According to PBE, orthorhombic B8 La1 Na1 in Cmmm has a bulk modulus B of 145 GPa.
At the PBEsol level, tetragonal Al3 Cu2 Ru1 in P4/mmm shows a bulk modulus B of 155 GPa.
According to SevenNet-l3i5 (machine-learned potential), MgHgS2 in P-4m2 has a bulk modulus B of 46 GPa.
According to r2SCAN, monoclinic B2 Ir1 Lu1 Os1 in C2/c has a bulk modulus B of 210 GPa.
At the r2SCAN level, hexagonal Fe1 Te2 Zr6 in P-62m shows a bulk modulus B of 115 GPa.
According to r2SCAN, LiInO2 in R-3m has a bulk modulus B of 106 GPa.
At the r2SCAN level, rhombohedral H11 W9 in R-3m shows a bulk modulus B of 284 GPa.
According to r2SCAN, monoclinic B8 N4 O7 Sr1 in C2 has a bulk modulus B of 82 GPa.
At the PBE level, tetragonal Au3 Dy2 In2 Pt1 in P-4m2 shows a bulk modulus B of 98 GPa.
According to PBEsol, cubic Mg3 O4 Zn1 in Pm-3m ((001) biaxial strain, ε = -3%) has a bulk modulus B of 190 GPa.
According to r2SCAN, epsilon-ZrH2 has a bulk modulus B of 138 GPa. Experiment gives ZrH2 (I4/mmm) a bulk modulus of 125 GPa.
According to PET-OMAD-S (machine-learned potential), L12 AuCu3 has a bulk modulus B of 151 GPa. As measured, it has a bulk modulus of 152 GPa.
At the r2SCAN level, orthorhombic Al2 Eu1 O6 Y1 in Pmc21 shows a bulk modulus B of 205 GPa.
At the PBEsol level, ZnSiN2 in R3m shows a bulk modulus B of 187 GPa.
At the MACE-MPA-0 (machine-learned potential) level, monoclinic Cd1 Mg2 O6 Zn3 in C2 shows a bulk modulus B of 111 GPa.
At the PBEsol level, zinc blende BeS in F-43m shows a bulk modulus B of 97 GPa. When it is measured, the bulk modulus is 105 GPa.
According to PBEsol, pyrite-type PtBi2 in Pa-3 has a bulk modulus B of 95 GPa.
According to r2SCAN, tetragonal B1 Be1 Fe1 in P4/nmm has a bulk modulus B of 219 GPa.
At the r2SCAN level, orthorhombic Pt2 Sc1 Si1 in Cmcm shows a bulk modulus B of 189 GPa.
According to PET-OMAD-S (machine-learned potential), O1 Zn1 (at p = 12 GPa) has a bulk modulus B of 195 GPa. In experiments on O1 Zn1 (wurtzite, P63mc) at ambient pressure, the bulk modulus is 142.4 GPa.
According to PBEsol, cubic Mn1 V1 in Pm-3m has a bulk modulus B of 266 GPa.
At the PET-OMAD-S (machine-learned potential) level, trigonal Al2 Si2 Sr1 in P-3m1 shows a bulk modulus B of 58 GPa. In experiments on it, the bulk modulus is 64 GPa (alpha, trigonal CaAl2Si2-type, powder, 300 K, high-pressure synchrotron XRPD).
According to r2SCAN, FeAl(PO4)2 in C2 has a bulk modulus B of 10 GPa.
At the LDA level, B2 MgPd shows a bulk modulus B of 114 GPa.
According to r2SCAN, hexagonal N2 Nb1 Ta1 in P-6m2 has a bulk modulus B of 346 GPa.
According to PBE, tetragonal F1 S1 Sm1 in P4/nmm has a bulk modulus B of 102 GPa.
According to PBEsol, tetragonal MgH2 has a bulk modulus B of 52 GPa. In experiments on it, the bulk modulus is 45 GPa (TiO2 type).
At the r2SCAN+rVV10 level, orthorhombic Cu1 Li1 Te2 in Cmc21 (non-spin-polarized) shows a bulk modulus B of 43 GPa.
According to PET-OMAD-S (machine-learned potential), Sn3SiO8 in Immm has a bulk modulus B of 199 GPa.
At the r2SCAN level, MgTiN2 in R-3m shows a bulk modulus B of 218 GPa.
At the r2SCAN+rVV10 level, triclinic Cl1 Se1 Tl1 in P1 shows a bulk modulus B of 21 GPa.
According to r2SCAN, V2Ga3 in P4/m has a bulk modulus B of 147 GPa.